First-principles data

## Ga-1212 (Sr2YCu2GaO7), (411) face, outermost layer Sr, subsurface Cu2O4 (out of Cu2O5) and Y2O and, on the other side, outermost layer O, subsurface O (out of Cu2O5) and Sr
r2SCAN meta-GGA results
mean surface energy: 1.12 J/m²
mean tensile surface stress averaged over directions: 1.3 N/m

## NbC in P63/mmc
r2SCAN meta-GGA results
volume: 11 Å³/atom
experiment: NbC (Fm-3m): volume = 11.16 Å³/atom (diffraction)

## AgSn2(PO4)3 in R-3c
r2SCAN meta-GGA results
mean Bader basin volume (Ag): 21.6 Å³
mean Bader basin volume (Sn): 9.3 Å³
mean Bader basin volume (P): 2.8 Å³
mean Bader basin volume (O): 15.9 Å³

## Mn2Pt5Si in Pbam
r2SCAN meta-GGA results
states at Fermi level with spin-orbit coupling: 0.19 per eV per atom
cohesive energy with spin-orbit coupling: 5.24 eV/atom